DFT results

| Crystal | Space group | System | Method | Result |
|---|---|---|---|---|
| UPu5P6 | C2/m | - | DFT-r2SCAN | computed band gap including spin-orbit coupling 0.00 eV |
| La2AuGe3 | C2/m | - | DFT-r2SCAN | elastic modulus c44 57.4 GPa; elastic modulus c55 53.2 GPa; elastic modulus c66 53.4 GPa; elastic modulus c15 -0.4 GPa; elastic modulus c25 16.2 GPa; elastic modulus c35 -17.7 GPa |
| YFe6Al6 | Immm | - | DFT-r2SCAN | cell volume per atom 14.2 A^3/atom |
| Al2Cr3O12 | Pbcn | pH: 7 | a Pourbaix diagram (r²SCAN, with tabulated energies of ions and oxides) | Gibbs free energy relative to the stable Pourbaix phases at 1.23 V and pH 7 0.10 eV/atom; atomic fraction lost to dissolution or gas evolution at pH 7 and 1.23 V (excluding O and H) 60 % |
| Mg3Hg2SSe4 | R3m | - | DFT-r2SCAN | E_form -1.00 eV/atom |
| WMoTe4 | P-6m2 | carriers: holes | DFT-HSE06 | hole mass m_h along the lowest-mass direction with the HSE06 hybrid functional 0.50 m_0; HSE06 hole effective mass along the heaviest direction 0.83 m_0; assured valence-band density of states effective mass at the HSE06 level 0.39 m_0; HSE06 hole complexity factor 0.9; assured HSE06 complexity factor for holes 0.9; HSE06 minimum direct VB1–VB2 splitting near the VBM 0.22 eV |
| TiNbRu2 | C2/m | - | DFT-PBEsol | cell volume per atom 14.8 A^3/atom |
| Tl2Cu2Hf3Se8 | C2/m | (100) surface, ending in Se over Tl, from the bulk band edges | r²SCAN+rVV10 | CBM depth below vacuum 4.63 eV |